Calculated properties

crystal; symmetry; case; experiment; method; result
ScTi5; P-62m; -; -; DFT (r2SCAN); volume per atom 18 A^3/atom
Cu7LiV6; C2/m; -; -; DFT (r2SCAN); ΔHf 0.0 eV per atom
Cd4ClH8K2MnO16; P1; -; -; DFT (r2SCAN); net magnetic moment μ 0.0 Bohr magnetons per atom
HgMg3S3Te; Pmm2; -; -; DFT (PBEsol); calculated lowest direct bandgap 0.912 eV
Ag3Br3F; Cmcm; -; -; r2SCAN+rVV10; "width of the hyperbolic region 1.59 eV; mean interband ε″ (800–2500 nm) 4.6"
Rh5Sc6Zn; Immm; -; -; DFT (r2SCAN); "elastic constant C11 204 GPa; elastic constant C12 106 GPa; elastic constant C13 93.7 GPa; elastic constant C22 202 GPa; elastic constant C23 102 GPa; elastic constant C33 208 GPa"
Mo2AsS2; P21/m; (010) surface, 4.7 Å film; -; DFT (r2SCAN); surface formation energy 1.1 J m⁻²
Al6Ca4O16W; I-43m; -; a = 9.29 Å (diffraction); optB86b-vdW; length of lattice vector a 9.386 Å